| Formula | Space group | System | Functional | Remark | Result | experiment |
|---|---|---|---|---|---|---|
| La2BeSiN | P21/m | - | r2SCAN | - | distance between the nearest beryllium and nitrogen atoms 1.62 Å; distance between the nearest beryllium and silicon atoms 2.34 Å; distance between the nearest lanthanum and nitrogen atoms 2.46 Å | - |
| CuNbO₃ | P2₁/c, #14 | (001) face, terminated by half a plane of Cu₂O₂ over 2 O, Nb, Nb, 2 O and Cu₂O₂ | r2SCAN | - | computed surface band gap 0.83 eV | - |
| CuAl | P6̄m2, #187 | - | r2SCAN | - | Al quadrupolar coupling magnitude 4.09 MHz; highest nuclear quadrupole resonance frequency of aluminum 1.23 MHz | - |
| Li₂Ni₃F₈ | P4₃32, #212 | - | r2SCAN | - | magnetic moment 0.46 μ_B/atom | - |
| Fe2As3S | Pm | - | r2SCAN | - | computed bandgap energy 0.00 eV | - |
| Zr₆PTe₂ | P6̄2m, #189 | - | r2SCAN | - | ρλ along the worst axis 31.8 ×10⁻¹⁶ Ω m² | - |
| La₇Hf | Fm3̄m, #225 | - | r2SCAN | - | density of states at the Fermi level with spin-orbit coupling 1.63 per eV per atom; binding energy per atom relative to free atoms (SOC included) 3.99 eV per atom | - |
| YBiO3 | Pnma | O vacancy, site 8d at 0.18 0.57 0.66 | r2SCAN with HSE06 band edges | further charges may be stable | full width at half maximum of the emission band at room temperature for electron capture at charge +1 0.49 eV | - |
| C₂₈H₂₀CuN₆O₈S₂ | P1̄, #2 | - | HSE06 | - | magnitude of the largest Cu magnetic moment within atomic spheres 0.72 Bohr magnetons | - |
| amorphous Sc2O3 | - | interstitial N, mean over sites | HSE06 | this method failed its lab check; a learned potential made the glass | (+1/0) thermodynamic transition level above the valence band edge 2.52 eV; (+1/0) thermodynamic transition level below the conduction band edge 2.95 eV; (0/-1) thermodynamic transition level above the valence band edge 2.65 eV; (0/-1) thermodynamic transition level below the conduction band edge 2.81 eV; (-1/-2) thermodynamic transition level above the valence band edge 3.34 eV; (-1/-2) thermodynamic transition level below the conduction band edge 2.13 eV | - |
| AgGaIBr₃ | P1, #1 | - | r2SCAN+rVV10 shifted to the HSE06 gap | - | optical absorption edge at 1 μm⁻¹ (direct transitions only) 3.87 eV; computed energy difference ΔE (absorption onset minus band gap) 0.10 eV; optical absorption edge at 10 μm⁻¹ (direct transitions only) 4.37 eV; direct optical absorption coefficient α at λ = 589 nm 0.00 per μm; ideal solar cell efficiency η (thickness L = 0.5 μm, direct absorption) 0.2 % | - |
| CoMnV₄O₁₂ | P1, #1 | (011̄) face, terminated by 2 O over CoV₂, from the bulk band edges | r2SCAN+U | - | surface ionization potential 7.67 eV | - |
| W5Si3-type Cr₅Si₃ | - | dilute solid solution of arsenic | r2SCAN | it replaces Si | ΔH_sol at saturation 0.84 eV; solute relaxation volume 3.9 Å³ per solute atom | - |
| RbSrCO₃F | P6̄m2, #187 | - | r2SCAN | - | lowest zone-centre optic mode frequency (negative when imaginary) 90.24 cm⁻¹; mean electronic dielectric constant ε_∞ 2.311; isotropically averaged refractive index n(λ → ∞) 1.520; linear birefringence (e-ray index minus o-ray index) -0.104 | - |
| V₂CoPt₂ | C2/m, #12 | - | r2SCAN | - | density of states at the Fermi level with spin-orbit coupling 0.68 per eV per atom; binding energy per atom relative to free atoms (SOC included) 5.26 eV per atom | - |
| corundum-type Mg4Ta2O9 | P-3c1 | interstitial Mg | HSE06 | further charges may be stable | (+2/+1) thermodynamic transition level above the valence band edge 5.09 eV; (+2/+1) thermodynamic transition level below the conduction band edge 0.96 eV; (+1/0) thermodynamic transition level above the valence band edge 5.29 eV; (+1/0) thermodynamic transition level below the conduction band edge 0.76 eV | - |
| Bi3ScO7 | C2221 | - | HSE06+SOC | - | intrinsic carrier concentration at room temperature 3e+18 per cm³; intrinsic carrier concentration at 600 K 3.6e+19 per cm³; intrinsic carrier concentration at 900 K 1.3e+20 per cm³ | - |
| Ba₂BiSbO₆(112̄0) deposited on copper indium sulfide (101), lattice match 2 | - | - | r2SCAN+rVV10 with HSE06 band edges | - | valence band offset (Ba₂BiSbO₆ relative to CuInS₂) -1.27 eV; conduction band offset (Ba₂BiSbO₆ relative to CuInS₂) 0.246 eV | - |
| Mg2VO3 | P-3m1 | - | Boltzmann equation in the hybrid HSE06 | without scattering by spins | κ_L,max/κ_L,min (HSE06, 300 K) 1.35; HSE06 lattice thermal conductivity along the least conductive direction at room temperature 23.76 W/mK; average κ_L at room temperature (HSE06, BTE) 29.35 W/mK | - |
| TiF₃ | Cmmm, #65 | - | r2SCAN+U | - | electron effective mass m* 2.60 mₑ | - |
| RuO2 | P42/mnm | - | r2SCAN | - | d ln M/d ln V 3.11; bulk modulus B 261 GPa | bulk modulus 270 GPa (single crystal, high-pressure single-crystal X-ray diffraction) |
| HfFeSb | F-43m | - | r2SCAN | - | average Hf Bader charge 1.42 e; average Fe Bader charge -0.72 e; average Sb Bader charge -0.71 e | - |
| LiPbSb | P4/nmm, #129 | - | r2SCAN+rVV10 shifted to the HSE06 gap | - | refractive index extrapolated to infinite wavelength 6.07; high-frequency relative permittivity 36.8; real refractive index (589 nm) 4.15; optical anisotropy Δn in the long-wavelength limit 1.182; optical birefringence at 589 nm 4.544; optical absorption edge at 1 μm⁻¹ (direct transitions only) 1.18 eV | - |
| NiO₂ | Fd3̄m, #227 | temperature: 300 | Boltzmann equation in r2SCAN+U | - | average κ_lat (r2SCAN+U, 300 K) 96.0 W/mK; κ_lat along the lowest-conductivity axis (T = 300 K, BTE, r²SCAN+U) 96.01 W/mK; r2SCAN+U Boltzmann-transport phonon thermal conductivity anisotropy factor (highest/lowest direction) at room temperature 1.00; mean fractional linewidth ⟨Γ/ω⟩ at room temperature from the r2SCAN+U phonon Boltzmann equation 0.20 %; relative contribution of phonon coherences to the lattice thermal conductivity at room temperature (BTE, r2SCAN+U) 1.00 % | - |